r²SCAN gives Ruddlesden-Popper Ba2SnO4 (I4/mmm) (at 4.5 GPa) a computed band gap of 3.78 eV. HSE predicts that ZnGaPS (#31) has a computed band gap of 2.76 eV. r²SCAN+rVV10 predicts that RbBe$_{2}$F$_{5}$ (#150) has a density of 2.99 g/cm³, an energy above competing phases of 5 meV/atom and a cohesive energy of 5.09 eV/atom. r²SCAN predicts that Ba$_{3}$Tm$_{2}$O$_{6}$ (#146) has a volume of 18.1 Å³ per atom. PET-OMat-S (machine-learned potential) gives Co$_{3}$ZnN (#221) a shear modulus (Hill average) of 95.68 GPa, a Young's modulus (Hill average) of 245.5 GPa, an elastic constant C11 of 348.7 GPa, an elastic constant C12 of 108.6 GPa, an elastic constant C44 of 82.18 GPa and a Poisson's ratio (Hill average) of 0.283. DFT-LDA gives rock-salt titanium(III) nitride (#225) a density of states within about 0.4 eV of the Fermi level of 0.385 states/eV per atom. MACE-MPA-0 (machine-learned potential) predicts that wurtzite beryllium monoxide ((0001) plane strained biaxially by -1%) has an energy relative to the unstrained cell of 2.145 meV/atom and a mean in-plane stress, positive in tension of -4.980 GPa. In the lab, SnS (orthorhombic, Pnma) shows a hole mass of 0.95 m_e (density-of-states). a calculation of effective masses (r²SCAN on HSE06's structure, without spin-orbit coupling) predicts that β-SnS (Cmcm) has a hole mass in the lightest direction of 0.07 mₑ, a hole mass in the heaviest direction of 0.75 mₑ, a holes' distance to the next band at their edge of 1.66 eV, an electrons' least distance to the next band, among the states near their edge of 2.64 eV, a holes' least distance to the next band, among the states near their edge of 1.29 eV and a mean mass of the heavier carrier in r2SCAN of 0.25 mₑ. Experiment gives BN (hexagonal layered, P63/mmc) a smallest direct gap of 6.36 eV (film, 300 K, photocurrent excitation spectroscopy). HSE06@PBE predicts that w-boron nitride has a computed smallest direct gap of 9.992 eV. GGA-PBE gives Rb$_{3}$AgBr$_{4}$ (#221) a mean electronic relative permittivity of 3.172, a long-wavelength refractive index (mean over directions) of 1.781 and a birefringence (extraordinary less ordinary index) of 0.000. r²SCAN's bands with HSE06's correction to the gap (with spin-orbit coupling) predicts that CuAlSi$_{2}$As$_{4}$ (#82) (temperature: 300, carriers: holes, doping: 18) has a computed band gap with spin-orbit coupling of 1.37 eV. r²SCAN gives Pb2Cd2SnTe5 (R3m) (-1.5% biaxial strain in the (0001) plane) a computed band gap of 0.00 eV. PBE+U gives TiGaO$_{3}$ (#161) a density of states within about 0.4 eV of the Fermi level of 0.512 states/eV per atom, a spin polarisation near the Fermi level of 97.90 % and a largest spin moment on one atom of 0.914 μB. r²SCAN predicts that YbIr2Si2 (I4/mmm) has a density of 12.47 g/cm³, an energy above competing phases of -143 meV/atom, a cohesive energy of 6.23 eV/atom and a states at Fermi level of 0.62 per eV per atom. PBEsol+DMFT at 600 K predicts that In$_{2}$CrS$_{4}$ (#141) (double counting: following, kelvin: 600) has a magnetic ions' share of the states at the poorer edge of the gap by DMFT, taken as 0 if there is no gap or a wide band sets it of 0.0 %. r²SCAN+U+rVV10 gives VWCl$_{6}$ (#162) a computed band gap of 1.04 eV. PBE+D3(BJ) predicts that a sheet of TiSnS$_{2}$Se$_{2}$ (#10) (2L) has a cleavage energy of 0.42 J/m². r²SCAN+rVV10 predicts that Ni$_{2}$FeCl$_{7}$ (#1) has a density of 3.36 g/cm³, an energy above competing phases of 39 meV/atom and a cohesive energy of 3.49 eV/atom. r²SCAN+rVV10 gives Cu$_{2}$Te$_{2}$I (#71) a net magnetic moment of 0.00 μB per atom. r²SCAN predicts that elpasolite Rb$_{2}$KGaF$_{6}$ (#225) has a volume of 17.0 Å³ per atom. r²SCAN gives famatinite (Cu$_{3}$SbS$_{4}$) (at p = 4 GPa) a density of states within about 0.2 eV of the Fermi level of 0.105 states/eV per atom. When PbBr2 (Pnma) is measured, the formation enthalpy is -279 kJ/mol. HSEsol gives plumbous bromide (#60) a formation energy of -0.96 eV per atom. r²SCAN predicts that RbLi₂AcF₆ (R32, rhombohedral) (without spin polarization) has a formation energy of -3.63 eV per atom. GGA-PBEsol predicts that Ti$_{2}$Mg (#194) (constrained to the Ti$_{2}$Ga lattice) has a density of states within about 0.2 eV of the Fermi level of 1.679 states/eV per atom and a spin polarisation near the Fermi level of -3.12 %. r²SCAN predicts that the (210) surface of IrPtSi (#62) has a surface energy of 1.68 J/m². PET-OMAD-S (machine-learned potential) gives WSiN$_{2}$ (#156) a lowest optical phonon at the zone centre (negative if imaginary) of 152.4 cm⁻¹. HSE gives KNaLi$_{12}$S$_{7}$ (#174) a computed band gap of 4.70 eV. the Wannier-Mott model (on r²SCAN's masses and permittivity) gives Li$_{3}$Zn$_{3}$PS$_{3}$ (#36) a radius of the exciton by the Wannier-Mott model of 17.4 Å and a binding energy of the exciton by the Wannier-Mott model of 0.073 eV. HSEsol predicts that Cs$_{2}$PbF$_{6}$ (#162) has a volume of 22.9 Å³ per atom. PBE+D3(BJ) predicts that a sheet of WMo$_{2}$S$_{6}$ (#8) (1-layer slab) has a cleavage energy of 0.53 J/m². G₀W₀@r²SCAN (with r²SCAN's spin-orbit coupling added) gives calcium bromide chloride (#61) a computed least direct gap by G0W0 with spin-orbit coupling of 7.71 eV and a computed excess of the least direct gap over the band gap by G0W0 with spin-orbit coupling of 0.00 eV. GGA-PBEsol predicts that IrCuGa$_{2}$ (#123) has a bulk modulus of 174 GPa.